Simulation summary

[r2SCAN meta-GGA] TiMo8 (space group I4/mmm): modulus of rigidity = 114 GPa, modulus of elasticity = 297 GPa, Poisson's ratio = 0.30, ρ_calc = 9.62 g/cc, bulk modulus under hydrostatic loading = 252 GPa, elastic anisotropy (universal index) = 0.28
[r²SCAN+rVV10] Mg₅CBi₂ (space group Pnma): mean atomic volume = 21.2 Å3/atom
[r2SCAN meta-GGA] CaZr₂CN₂ (space group P3̄m1): mean atomic volume = 13.2 Å3/atom
[DFT (PBEsol)] Ir₃Au (space group R3̄m): lowest zone-center optical phonon frequency (negative if imaginary) = 61.35 cm^-1
[DFT (PBEsol)] SrCa2PbTe4 (space group P2/m): bulk elastic modulus = 40 GPa
[r2SCAN meta-GGA] Zr₃Ni₆Al₂ (space group P6̄m2): net magnetic moment μ = 0.00 μB/atom
[G0W0 from HSE06 with spin-orbit coupling] InSb (space group Pnnm), start: HSE06: classification margin from one-shot GW = 0.02 eV, signed inversion gap at the G0W0 level (negative when bands are inverted) = 0.02 eV, persistent inversion energy in the single-shot GW approximation = 0.02 eV
[HSE06 + spin-orbit coupling] SiTe₂ (space group P2₁/c): σ/τ (undoped, 600 K) = 4.8e-05 ×10¹⁸ per Ω m s, σ/τ (undoped, 900 K) = 0.0040 ×10¹⁸ per Ω m s
[r2SCAN meta-GGA] leucophanite (NaCaBeSi₂O₆F): stiffness coefficient c44 = 40.1 GPa, stiffness coefficient c55 = 40.5 GPa, stiffness coefficient c66 = 82.7 GPa
[PET-OMat-S (machine-learned potential)] Hf2N2S (space group Immm): mean atomic volume = 16.7 Å3/atom
[DFT (PBEsol)] LaScPd2 (space group P4/mmm): Debye characteristic temperature from elastic data = 211.8 K
[HSE06+D3] C2HgN2S2 (space group C2/m): lattice parameter a = 10.90 Å, b lattice parameter = 4.060 Å, c-axis length = 6.563 Å, ρ_calc = 3.636 g/cc, mean nearest-neighbour distance = 1.482 Å, lattice angle β of the conventional cell = 95.08 degrees [experiment: a = 10.878, b = 4.042, c = 6.435 Å (single crystal, single-crystal diffraction, on the paper's own axes), density = 3.7 g/cm³]
[r2SCAN meta-GGA] CrMnCo₂ (space group P4/mmm): ⟨q_Bader⟩(Cr) = 0.64 e, ⟨q_Bader⟩(Mn) = 0.46 e, ⟨q_Bader⟩(Co) = -0.55 e
[r2SCAN meta-GGA] Ti₃Tc₂Ag (space group P4/mmm): Tc-site Vzz = 4.88 ×10²¹ V/m², Tc quadrupolar asymmetry parameter ηQ = 0.00, modulus of the technetium nuclear quadrupole coupling e²Qq/h = 15.2 MHz, highest nuclear quadrupole resonance frequency of technetium = 2.54 MHz, Ag-site Vzz = -8.86 ×10²¹ V/m², Ag quadrupolar asymmetry parameter ηQ = 0.00
[r2SCAN meta-GGA] crystalline Nb3Mg on amorphous HfO2 with 7 O/nm² between them (remark: a learned potential made the glass; this method failed its lab check): metal gate effective work function = 3.447 eV
[rVV10] V₂MoTe₆ (space group C2/m), uniaxial [010] strain of -2.25%, laterally clamped: density of states within about 0.2 eV of the Fermi energy = 0.498 states/eV per atom, total energy per atom referenced to zero strain = 4.611 meV atom⁻¹, σ (uniaxial, tension positive) = -2.420 GPa
[r²SCAN+rVV10 with HSE06 band edges] antifluorite K₂PtCl₆, vacancy on the Cl sublattice (VCl), in equilibrium with the host's decomposition products: formation energy at the VBM for charge state +1 = -0.33 eV, formation energy at the VBM for charge state 0 = 0.82 eV, formation energy at the VBM for charge state -1 = 3.66 eV
[DFT (PBEsol)] MgAs₂O₆ (space group P3̄1m): calculated lowest direct bandgap = 3.151 eV
[r2SCAN meta-GGA] Y5CuAu4 (space group P4/mmm): imaginary dielectric function ε2 (interband only) at 3 eV = 6.5, imaginary dielectric function ε2 (interband only) at 5 eV = 7.3
[r2SCAN meta-GGA] Y₄Sn₃ (space group I4̄3d): imaginary dielectric function ε2 (interband only) at 3 eV = 11, imaginary dielectric function ε2 (interband only) at 5 eV = 8.0
[r2SCAN meta-GGA] ordered Mg₀.₅Cd₀.₅S (space group I4̄2d): Mg-site Vzz = -0.146 ×10²¹ V/m², Mg quadrupolar asymmetry parameter ηQ = 0.00, modulus of the magnesium nuclear quadrupole coupling e²Qq/h = 0.703 MHz, highest nuclear quadrupole resonance frequency of magnesium = 0.211 MHz, Cd-site Vzz = 0.79 ×10²¹ V/m², Cd quadrupolar asymmetry parameter ηQ = 0.00
[r2SCAN meta-GGA] CaRhGa4 (space group Cmcm): reflectance at a wavelength of 450 nm = 59 %, reflectance at a wavelength of 550 nm = 65 %, reflectance at a wavelength of 633 nm = 66 %, reflectance at a wavelength of 650 nm = 66 %
[RPBE] antifluorite Rb₂S (space group Fm3̄m): heat of formation = -0.96 eV/atom [experiment: formation enthalpy = -362 kJ/mol (298 K, thermochemical tables)]
[r²SCAN+rVV10] amorphous Al75Si16Y9 oxynitride with 39% N (remark: a learned potential made the glass; this method failed its lab check; its conductivities tend to be low): Allen–Feldman κ at 100 K = 0.490 W m⁻¹ K⁻¹, Allen–Feldman κ at 150 K = 0.778 W m⁻¹ K⁻¹, Allen–Feldman κ at 200 K = 0.997 W m⁻¹ K⁻¹, Allen–Feldman κ at 250 K = 1.16 W m⁻¹ K⁻¹, Allen–Feldman κ at 400 K = 1.43 W m⁻¹ K⁻¹, Allen–Feldman κ at 500 K = 1.52 W m⁻¹ K⁻¹